Computed values

[DFT-r2SCAN] SrYPd₄In₂ (P6̄m2, no. 187), (101̄0) facet, terminated by half a layer of In over SrPd₂: work function Φ = 3.6 eV
[v2-sregTM] Nb2VC2 (C2/m), (001) surface, 16.5 Å film: work function Φ = 3.4 eV
[WC] D019 La₃Al, (0001) facet, 5.4 Å film: work function Φ = 2.4 eV
[DFT-r2SCAN] LaScGe (I4/mmm), (103) surface, ending in Ge over La: work function Φ = 3.8 eV
[r2SCAN+rVV10] Ba₇SrPd₃ (Cm, no. 8), (111̄) facet, terminated by 2 Ba over Pd, 2 Ba and Sr: work function Φ = 2.5 eV
[DFT-r2SCAN] LaCu3Ru4O12 (Im-3), (110) surface, ending in 2 O over O: work function Φ = 4.5 eV
[DFT-r2SCAN] MgPtGe (Pnma, no. 62), (112) facet: work function Φ = 4.3 eV
[DFT-PBEsol] vanadium(III) chloride, 2D form: work function Φ = 5.7 eV
[DFT-r2SCAN] TiMo₂Fe₂Ru₄Zn₂Sb (I4/mmm, no. 139), (102) facet: work function Φ = 4.3 eV
[DFT-r2SCAN] MgSc₃Ni₂ (P4/mmm, no. 123), (110) facet, 8.9 Å film: work function Φ = 3.4 eV
[DFT-r2SCAN] La₅Sn₂O₁₂ (C2/m, no. 12), (100) facet, terminated by 2 O over 2 O and 2 La: work function Φ = 6.2 eV
[DFT-r2SCAN] orthorhombic iron disilicide, (101) facet, no spin: work function Φ = 4.9 eV; vs experiment: FeSi2 (Cmce): work function 4.7 eV (film, ultraviolet photoelectron spectroscopy)